Computed values

## La3Ca3Sb4 [P4/nmm, tetragonal]
r²SCAN results
E_form: -1.25 eV atom⁻¹

## orthorhombic GeS2 [Fdd2]
r²SCAN+rVV10 results
static εr: 7.0

## Sr2HgSn [Cmcm]
r²SCAN with spin-orbit coupling results
signed inversion gap at the r2SCAN level (positive if normal, negative if inverted): -0.61 eV

## AlRu2Nb3 [P4/mmm, tetragonal]
PET-OMat-S (machine-learned potential) results
Voigt–Reuss–Hill shear modulus: 66.11 GPa
Young's modulus E in the Hill approximation: 176.0 GPa
C11: 290.0 GPa
C12: 90.28 GPa
C13: 148.1 GPa
C33: 213.3 GPa

## VThN3 [Ima2, orthorhombic]
HSE results
calculated band gap Eg: 1.74 eV

## MnBaO2 [Cmcm, orthorhombic]
r²SCAN+rVV10 results
density: 5.71 g/cc
cohesive energy (E_coh): 5.28 eV atom⁻¹

## CoLaN3 [C2/m, monoclinic]
DD-r²SCANH with spin-orbit coupling results
offset of the lowest direct gap above the band gap computed with DD-r²SCANH: 0.09 eV

## CrNb3S6 [P6322]
r²SCAN+rVV10 results
total magnetic moment per atom: 0.30 μB per atom
expt.: net moment = 0.29 μB/atom (give or take 0.1, with its helix polarised by a field, at a low temperature, by magnetometry, on a single crystal)

## PdCdRb2F6 [Fm-3m, cubic]
r²SCAN results
density: 5.02 g/cc
decomposition energy (negative if stable): 20 meV atom⁻¹
cohesive energy (E_coh): 3.60 eV atom⁻¹

## Fe2Se3S [Pm]
GGA-PBE results
V/N: 15.9 Å³ per atom

## Mn3Li2Te4 [C2/m, monoclinic]
r²SCAN+rVV10 results
V/N: 26.5 Å³ per atom

## RuZr3 [P4/mmm, tetragonal]
r²SCAN results
density: 7.73 g/cc
decomposition energy (negative if stable): 43 meV atom⁻¹
cohesive energy (E_coh): 6.16 eV atom⁻¹
electronic density of states at the Fermi level N(EF): 0.87 per eV per atom